First-principles data

a hexagonal ruthenium (0001)/cubic potassium bromide (100) stack was studied in r2SCAN+rVV10, where its shortest distance across equals 2.84 Å and its interface dipole equals 2.33 eV. the interface of Al$_{0.75}$In$_{0.25}$N with Ga$_{0.875}$In$_{0.125}$N, strained to GaN (0001) was studied in HSE06 + SOC, where its theoretical first layer's gap equals 3.569 eV and its theoretical second layer's gap equals 2.746 eV. Nb$_{5}$Te$_{4}$ (I4/m, tetragonal) (uniaxially strained by +2% along [001]) was studied in MS-B86bl, where its density of states within about 0.2 eV of the Fermi level equals 0.621 states/eV per atom. Within PET-MAD (a learned potential that was trained on r2SCAN), at its own relaxed structure and not DFT's, Ni3Sn-type LaAl3 (P63/mmc) is found to have a formation energy of -0.5 eV/atom. Experiment gives it a formation enthalpy of -176 kJ/mol (powder, direct calorimetry). Within a hybrid's calculation of manganese's light (HSE06 ΔSCF on r2SCAN+U's structure, scaled to measurement), CaGa2O4 (Fd-3m) is found to have an energy of Mn²⁺'s emission of 2.38 eV. Cr$_{8}$O$_{21}$ (P$\bar{1}$, triclinic) was studied in r2SCAN+U, where its energy above hull equals 38 meV/atom and its density equals 3.08 g/cm³. RhKRb$_{2}$F$_{6}$ (I4/m, tetragonal) was studied in r2SCAN, where its hole mass (in the ab plane) equals 28 m_e and its hole mass (along c) equals 36 m_e. Within r2SCAN+rVV10, a random alloy of CdSn0.733Si0.267P2 (I-42d) is found to have a mean nearest neighbour distances (Sn–P) of 2.51 Å and a mean nearest neighbour distances (Si–P) of 2.27 Å.